DFT results

* PbSe3 in P21/m: HSE06 theoretical band gap 0.48 eV
* Co₃InAl₂ in P4/mmm: PBEsol theoretical band gap 0.00 eV
* CaMgHf₂O₆ in Pmc2₁: HSE06 theoretical band gap 6.31 eV
* rocksalt tantalum nitride, at 7.5 GPa: HSE06 theoretical band gap 0.00 eV [lab value: TaN (NaCl type, Fm-3m) at ambient pressure: band gap = 0 eV (a metal, no gap)]
* MnNbVO₆ in Pca2₁: HSE06 theoretical band gap 2.10 eV
* MoCr₄Mg in F-43m: HSE06 theoretical band gap 0.00 eV
* hafnium pentatelluride in Cmcm, +3% uniaxial strain along [001]: LDA theoretical band gap 0.00 eV [lab value: unstrained HfTe5 (Cmcm): band gap = 0.03 eV (single crystal, 185 K, ARPES)]
* Cs₂KMoCl₆ in Fm-3m: LDA theoretical band gap 1.14 eV